NbU3Rb2O12 (C2/m, no. 12) by HSE -> calculated VBM–CBM gap 2.8 eV
Cd2ZnMgTe4 (Cm, no. 8) by DD-r2SCANH -> calculated VBM–CBM gap 2.3 eV
AlLaSi2 (P-3m1, no. 164) by LDA -> calculated VBM–CBM gap 0.0 eV
Ga2AuPd3 (Ibam, no. 72) by r²SCAN -> calculated VBM–CBM gap 0.0 eV
ZnCsI3 (Cmc21, no. 36), at 1.5 GPa by revM06 -> calculated VBM–CBM gap 5.6 eV
MnMgSe2 (P-4m2, no. 115), +1% biaxial strain in the (001) plane by AM05 -> calculated VBM–CBM gap 0.9 eV
Ni2MgO4 (I41/a, no. 88), no spin by HSEsol -> calculated VBM–CBM gap 0.0 eV
FrVTe2 (C2/c), (100) surface, 11.3 Å film by r²SCAN -> calculated VBM–CBM gap 0.0 eV
Ni3MnCa2As4 (P-4m2, no. 115) by HSE -> calculated VBM–CBM gap 0.0 eV
ZrTiPtS6 (P3m1) by evGW0@r2SCAN -> calculated VBM–CBM gap 1.1 eV
CO2 (Pbcn), at 8 GPa by B1WC -> calculated VBM–CBM gap 8.5 eV
scheelite lutetium orthovanadate, at 10 GPa by HSE12s -> calculated VBM–CBM gap 4.8 eV; vs lab value: LuVO4 (I41/amd): optical gap 3.76 eV (at an unstated temperature, by optical absorption, on a single crystal)